1. Al2NP (space group R-3m): r²SCAN (remark: without LO-TO splitting) highest-frequency Γ mode without LO–TO splitting 513 1/cm
2. YAuPb (space group F-43m): GGA-PBEsol (remark: without LO-TO splitting) highest-frequency Γ mode without LO–TO splitting 150 1/cm
3. cubic aluminum arsenide, +1.6% axial strain in the [001] direction: GFN1-xTB (tight binding) (remark: without LO-TO splitting) highest-frequency Γ mode without LO–TO splitting 336 1/cm; vs experiment: unstrained AlAs (zinc blende, F-43m): highest zone-centre phonon 363 cm⁻¹ (Raman)
4. ZrNi2Al (space group Fm-3m): GGA-PBEsol (remark: without LO-TO splitting) highest-frequency Γ mode without LO–TO splitting 289 1/cm
5. orthorhombic Rb2Zn3Te4 (space group C222): r2SCAN+rVV10 (remark: without LO-TO splitting) highest-frequency Γ mode without LO–TO splitting 193 1/cm
6. MoO2(OH) (space group P1): r2SCAN+rVV10 (remark: without LO-TO splitting) highest-frequency Γ mode without LO–TO splitting 3022 1/cm
7. BeCu2S2 (space group I4/mmm): GGA-PBEsol (remark: without LO-TO splitting) highest-frequency Γ mode without LO–TO splitting 316 1/cm
8. trigonal ordered Cs0.5Na0.5AcO2 (space group P3m1): GGA-PBEsol (remark: without LO-TO splitting) highest-frequency Γ mode without LO–TO splitting 401 1/cm
9. tetragonal NiAgAl (space group I4mm): GGA-PBEsol (remark: without LO-TO splitting) highest-frequency Γ mode without LO–TO splitting 299 1/cm
10. orthorhombic Pb2SnF6 (space group Pmc21): r2SCAN+rVV10 (remark: without LO-TO splitting) highest-frequency Γ mode without LO–TO splitting 451 1/cm
11. w-boron nitride (space group P63mc), P = 8 GPa: PET-OMAD-S (machine-learned potential) (remark: without LO-TO splitting) highest-frequency Γ mode without LO–TO splitting 1150 1/cm; vs experiment: BN (hexagonal, AA' stacking, P63/mmc) at ambient pressure: highest zone-centre phonon 1366 cm⁻¹ (Raman spectroscopy)
12. CuZn2O3 (space group I4/mmm): SevenNet-l3i5 (machine-learned potential) (remark: without LO-TO splitting) highest-frequency Γ mode without LO–TO splitting 396 1/cm
13. orthorhombic Ca3In2N4 (space group Pnnm): r²SCAN (remark: without LO-TO splitting) highest-frequency Γ mode without LO–TO splitting 554 1/cm
14. monoclinic GaAl2PSb2 (space group Cm): PET-OMAD-S (machine-learned potential) (remark: without LO-TO splitting) highest-frequency Γ mode without LO–TO splitting 400 1/cm
15. zinc-blende boron phosphide, -3% (111) biaxial strain: GGA-PBEsol (remark: without LO-TO splitting) highest-frequency Γ mode without LO–TO splitting 867 1/cm; vs experiment: unstrained BP (zinc blende, F-43m): highest zone-centre phonon 794 cm⁻¹ (300 K, Raman scattering)
16. rhombohedral ordered Sc0.5Ga0.5N (space group R-3m): GGA-PBEsol (remark: without LO-TO splitting) highest-frequency Γ mode without LO–TO splitting 638 1/cm